Calculated properties

optB86b-vdW run on YbP (ytterbium(III) phosphide) (Fm-3m, No. 225) finished: lattice constant a = 5.572 angstrom; vs measured: a = 5.542 Å (rock salt (NaCl type), single crystal, 300 K, X-ray diffraction)
r2SCAN run on Zr4Au4AlGa3 (P-43m, No. 215) finished: lattice constant a = 6.271 angstrom, ρ = 9.350 g cm⁻³, average nearest-neighbor distance ⟨d_NN⟩ = 2.709 angstrom, average distance d_avg from Au to the 8 nearest atoms = 2.716 angstrom
rVV10 run on SeF4 (selenium(IV) fluoride) (P2_1, No. 4), at 1 GPa (remark: doubtful) finished: lattice constant a = 5.091 angstrom, cell length c = 5.510 angstrom, volume strain ε_V = -6.558 %
r2SCAN run on MoCoGaC (P-3m1) finished: lattice constant a = 2.940 angstrom, cell length c = 12.52 angstrom, ρ = 8.385 g cm⁻³, average nearest-neighbor distance ⟨d_NN⟩ = 2.156 angstrom, minimum distance from Mo to any other atom = 2.111 angstrom
r2SCAN run on CsScS2 (P6_3/mmc, No. 194), at 3 GPa finished: lattice constant a = 3.805 angstrom, cell length c = 15.66 angstrom, ρ = 4.092 g cm⁻³, average nearest-neighbor distance ⟨d_NN⟩ = 2.785 angstrom, shortest center-to-vertex distance in the S coordination polyhedron = 2.597 angstrom, longest S–X distance (X = first-shell neighbor) = 2.597 angstrom
r2SCAN run on PtNi2Ge4 (R-3m, No. 166), +1.2% biaxial strain in the (0001) plane finished: lattice constant a = 3.863 angstrom, cell length c = 25.24 angstrom, ρ = 9.210 g cm⁻³, average nearest-neighbor distance ⟨d_NN⟩ = 2.460 angstrom, shortest center-to-vertex distance in the Pt coordination polyhedron = 2.557 angstrom, longest Pt–X distance (X = first-shell neighbor) = 2.603 angstrom
r2SCAN run on Mn4P3 (C2/m, No. 12), at 12 GPa finished: lattice constant a = 12.61 angstrom, b = 3.100 angstrom, cell length c = 8.443 angstrom, ρ = 6.386 g cm⁻³, average nearest-neighbor distance ⟨d_NN⟩ = 2.233 angstrom, shortest center-to-vertex distance in the Mn coordination polyhedron = 2.167 angstrom
r2SCAN run on zinc blende beryllium monosulfide (F-43m, No. 216), at 4.5 GPa finished: lattice constant a = 4.800 angstrom, ρ = 2.467 g cm⁻³, average nearest-neighbor distance ⟨d_NN⟩ = 2.078 angstrom, shortest center-to-vertex distance in the S coordination polyhedron = 2.078 angstrom, longest S–X distance (X = first-shell neighbor) = 2.078 angstrom, volume strain ε_V = -4.170 %; vs measured: BeS (cubic, F-43m) at ambient pressure: density = 2.36 g/cm³ (298 K); BeS (zinc blende, F-43m) at ambient pressure: a = 4.862 Å
r2SCAN+rVV10 run on Sn2Ge2SSe3 (Pm) finished: lattice constant a = 4.536 angstrom, b = 3.918 angstrom, cell length c = 11.17 angstrom, ρ = 5.450 g cm⁻³, average nearest-neighbor distance ⟨d_NN⟩ = 2.608 angstrom, conventional unit-cell parameter β = 90.32 deg
PBEsol run on RbEuS2 (R-3m, No. 166) finished: lattice constant a = 4.129 angstrom, cell length c = 22.55 angstrom, ρ = 4.512 g cm⁻³, average nearest-neighbor distance ⟨d_NN⟩ = 2.925 angstrom, shortest interatomic contact = 2.797 angstrom; vs measured: a = 4.126, c = 22.89 Å (293 K, diffraction)
r2SCAN run on D019 Fe3Ga finished: lattice constant a = 5.161 angstrom, cell length c = 4.225 angstrom
r2SCAN run on Co2Al3 (I4/mmm, No. 139), cobalt-site copper (CuCo), 1 in 10 finished: lattice constant a = 2.944 angstrom, cell length c = 14.27 angstrom, average distance from the dopant site to its 8 nearest neighbors = 2.538 angstrom, volume change per atom = 1.538 %